Simulation summary

Mo2Si (I4/mcm), lattice parameters set to Ta2Si values | r2SCAN+SOC | density of electronic states g(E) within roughly 0.2 eV on either side of the Fermi level: 0.820 states/eV per atom
Yb2PdPtSb2 (P-4m2) | HSEsol | density of electronic states g(E) within roughly 0.2 eV on either side of the Fermi level: 0.576 states/eV per atom
HfNbF6 (Fm-3m), (111) plane strained biaxially by +1% | DFT-LDA | density of electronic states g(E) within roughly 0.2 eV on either side of the Fermi level: 1.256 states/eV per atom
InB2P2Sb (P3m1), lattice parameters set to GaB2P2Sb values | SCAN | density of electronic states g(E) within roughly 0.2 eV on either side of the Fermi level: 0.128 states/eV per atom
BaVN3 (Cmcm), at a pressure of 4 GPa | r2SCAN+SOC | density of electronic states g(E) within roughly 0.2 eV on either side of the Fermi level: 0.149 states/eV per atom
MnFe2Ni3(100) surface (P4/nmm), 10.4 Å slab | r²SCAN | density of electronic states g(E) within roughly 0.2 eV on either side of the Fermi level: 0.645 states/eV per atom | degree of spin polarisation around E_F: -58.49 % | maximum local spin moment: 4.207 Bohr magnetons
LaZnSi(11-20) surface (P63/mmc), 4.2 Å slab | HSE12s | density of electronic states g(E) within roughly 0.2 eV on either side of the Fermi level: 0.847 states/eV per atom
V4C3 (C2/m) | rVV10 | density of electronic states g(E) within roughly 0.2 eV on either side of the Fermi level: 0.580 states/eV per atom
rhombohedral LaFeO3, at a pressure of 7.5 GPa | PBEsol+SOC | density of electronic states g(E) within roughly 0.2 eV on either side of the Fermi level: 0.608 states/eV per atom | maximum local spin moment: 2.803 Bohr magnetons | largest magnitude of the atomic orbital moment μ_L: 0.062 Bohr magnetons; vs expt.: LaFeO3 (orthorhombic perovskite, Pnma) at ambient pressure: ordered moment 4.6 μB (for Fe)
2H-TaSe2, uniaxial [1-100] strain of +1.2% | r2SCAN+D3(BJ) | density of electronic states g(E) within roughly 0.2 eV on either side of the Fermi level: 0.786 states/eV per atom | energy relative to the unstrained structure: 1.442 meV/atom | uniaxial tensile stress (negative in compression): 1.756 GPa
V2Ni3 (I4/mmm), lattice parameters set to V2Pd3 values | r²SCAN | density of electronic states g(E) within roughly 0.2 eV on either side of the Fermi level: 1.246 states/eV per atom
Mg2HfBiO6 (R3), (0001) plane strained biaxially by +2.4% | GGA-PBEsol | density of electronic states g(E) within roughly 0.2 eV on either side of the Fermi level: 0.485 states/eV per atom | energy relative to the unstrained structure: 11.70 meV/atom | average in-plane stress (tensile positive): 6.627 GPa
Hf2ZrCo (Cmc21), uniaxial [100] strain of -2.4% | r2SCAN+rVV10 | density of electronic states g(E) within roughly 0.2 eV on either side of the Fermi level: 1.103 states/eV per atom
Co4Pt3Ni(010) surface (Immm), 7.5 Å slab | HISS (remark: doubtful: the cells may be in different spin or electronic states, so their differences needn't come from the stated change) | density of electronic states g(E) within roughly 0.2 eV on either side of the Fermi level: 0.252 states/eV per atom | degree of spin polarisation around E_F: -13.00 % | maximum local spin moment: 2.548 Bohr magnetons
Zr3Ti3Sn2Si (P-62m) | r2SCAN+SOC | density of electronic states g(E) within roughly 0.2 eV on either side of the Fermi level: 0.515 states/eV per atom
FeSi2 (P4/mmm), -2.4% biaxial strain in the (001) plane | DFT-LDA | density of electronic states g(E) within roughly 0.2 eV on either side of the Fermi level: 0.360 states/eV per atom | average v_F: 2.816 10⁵ m/s | energy relative to the unstrained structure: 19.36 meV/atom | average in-plane stress (tensile positive): -11.14 GPa